First-principles data

Compound; Space group; System; Method; Remark; Result; expt.
hexagonal SrMg2In3; P63/mmc, hexagonal; -; r²SCAN; -; "mean Bader charge (Sr) 1.28 e; mean Bader charge (Mg) 1.28 e; mean Bader charge (In) -1.28 e"; -
CaBi2ZrO6; R3; -; HSE06; -; theoretical band gap 4.33 eV; -
tetragonal KMnSb; P4/nmm, tetragonal; -; r2SCAN+rVV10; -; volume 28.9 Å³ per atom; volume 29.00 Å³/atom (diffraction)
monoclinic Li2TeS3; P21/c, monoclinic; -; HSE06; -; theoretical band gap 1.80 eV; optical gap 1.95 eV (at an unstated temperature, from the optical absorption spectrum)
monoclinic HgSn3SbP; P21/m, monoclinic; -; r2SCAN+rVV10; -; "reflectance (450 nm) 66 %; reflectance (550 nm) 66 %; reflectance (633 nm) 65 %; reflectance (650 nm) 65 %"; -
monoclinic SrAu2BiSb; P21/m, monoclinic; -; r2SCAN+rVV10; -; "shear modulus 21.2 GPa; Young's modulus 57.5 GPa; Poisson ratio 0.36; density 10.2 g/cm³; hydrostatic bulk modulus 68.1 GPa; universal anisotropy index 0.49"; -
hexagonal AlSb; P63/mmc, hexagonal; -1% biaxial strain in the (0001) plane; PBEsol; -; strain normal to the (0001) plane 1.514 %; -
hexagonal TaNiIr; P63/mmc, hexagonal; -; r²SCAN; -; bulk modulus 290 GPa; -
triclinic C12H14N2NiO8; P-1, triclinic; -; r2SCAN+rVV10; -; "energy above hull 133 meV/atom; cohesive energy 4.96 eV/atom; density 1.89 g/cm³"; -
monoclinic Lu2Zr2O7; C2/m, monoclinic; -; r2SCAN shifted to the HSE06 gap; -; "onset of direct absorption at 1 per μm 6.12 eV; theoretical onset above band gap 0.31 eV; onset of direct absorption at 10 per μm 6.70 eV; direct absorption at 589 nm 0.00 per μm; efficiency of an ideal solar cell 0.5 μm thick by direct absorption 0.0 %"; -
laurionite-type Pb(OH)Br; -; -; r²SCAN; -; mean electron mass 0.82 electron masses; -
tetragonal HfTi3Cu2; P4mm, tetragonal; -; r²SCAN; -; "mean Bader basin volume (Hf) 19.4 Å³; mean Bader basin volume (Cu) 18.3 Å³"; -
rambergite (MnS); -; at 300 K; r²SCAN; -; "median free path (heat carriers) 140 nm; median speed (heat carriers) 2.2 km/s; median lifetime (heat carriers) 65 ps"; -
(3 1 -2)-oriented monoclinic Ti4TaC4 surface; C2/m, monoclinic; -; r²SCAN; -; adsorption energy of whole NH3 in r2SCAN -1.02 eV; -
tetragonal Sr3LaIn4; P4/mmm, tetragonal; -; r²SCAN; -; volume 32.8 Å³ per atom; -
HfO2–GeO2–Nb2O5–SiO2 glass (58.7 mol% HfO2, 22.8 mol% GeO2, 8.7 mol% Nb2O5, 9.8 mol% SiO2); -; -; r2SCAN with HSE06's shift; a learned potential made the glass; "theoretical Tauc gap 4.67 eV; refractive index at 633 nm 1.970"; -
orthorhombic Cr2IrSe5; Pnma, orthorhombic; -; r2SCAN+rVV10; the magnetic order is undecided; net moment 0.00 μB per atom; -
rhombohedral ScAgSe2; R3m, rhombohedral; -1.5% uniaxial strain along [0001]; r²SCAN; -; "energy relative to the unstrained cell 1.617 meV/atom; uniaxial stress, positive in tension -1.438 GPa"; -
orthorhombic NiPTe; Pbcn, orthorhombic; -; r2SCAN+rVV10; -; volume 18.8 Å³ per atom; -
WO3 (001)/Y2Ti2O7 (100) heterojunction; -; -; r2SCAN+rVV10 with HSE06 band edges; -; "valence offset (film less substrate) -1.19 eV; conduction offset (film less substrate) -4.02 eV"; -
tetragonal ZnAl2SnN4; I-4, tetragonal; -; revPBE0; -; theoretical smallest direct gap 3.743 eV; -
Ag2NpI8; C2/m; -; r2SCAN+rVV10; -; sizes of spin moments (with spin-orbit coupling, Np) 3.02 μB; -
orthorhombic Sc2InSi; Amm2, orthorhombic; -; r²SCAN; -; theoretical band gap 0.00 eV; -
hexagonal BaIrTe; P-6m2, hexagonal; -; PBEsol; -; lowest optical phonon at the zone centre (negative if imaginary) 53.94 cm⁻¹; -
Ag3SbS4; I-42m; electrons; HSE06 + SOC; -; "highest power factor over relaxation time (with a coefficient of at least 100 microvolt per K, 600 K) 4.4 ×10¹⁰ W/(m K² s); highest power factor over relaxation time (with a coefficient of at least 100 microvolt per K, 900 K) 8.8 ×10¹⁰ W/(m K² s)"; -
monoclinic AgCoF5; C2/c, monoclinic; -; r2SCAN+U; -; "hole mass (at 3° from c) 2.0 m_e; hole mass (along b) 2.5 m_e; hole mass (at 3° from the normal to the bc plane) 3.9 m_e"; -
rhombohedral Ca2RhAl; R3m, rhombohedral; -; r2SCAN+rVV10; -; "field gradient Vzz (Al) 3.48 ×10²¹ V/m²; field gradient's asymmetry (Al) 0.00; quadrupole coupling size (Al) 12.3 MHz; highest NQR line (Al) 3.70 MHz"; -
Hf4VSn3; I4/mcm; -; r²SCAN; -; "mean Bader basin volume (Hf) 17.6 Å³; mean Bader basin volume (V) 14.6 Å³; mean Bader basin volume (Sn) 27.1 Å³"; -
Ag3GeF9; C2/c; -; HSE06; -; "sizes of the largest moments within atomic spheres (Ag) 0.50 μB; sizes of the largest moments within atomic spheres (F) 0.15 μB"; -
tetragonal ZrBi; P4/nmm, tetragonal; -; r2SCAN+rVV10; -; states at Fermi level with spin-orbit coupling 0.59 per eV per atom; -
orthorhombic TiPdPt; Pnma, orthorhombic; -; r²SCAN; -; "plasma frequency 2.57 eV; rms Fermi velocity 2.62 ×10⁵ m/s; resistivity times mean free path 21.8 ×10⁻¹⁶ Ω m²; lowest plasma frequency 2.10 eV; highest plasma frequency 3.01 eV; resistivity times mean free path along best axis 15.1 ×10⁻¹⁶ Ω m²"; -
monoclinic CrWN2; Cm, monoclinic; -0.75% biaxial strain in the (001) plane; PBEsol; -; theoretical band gap 0.00 eV; -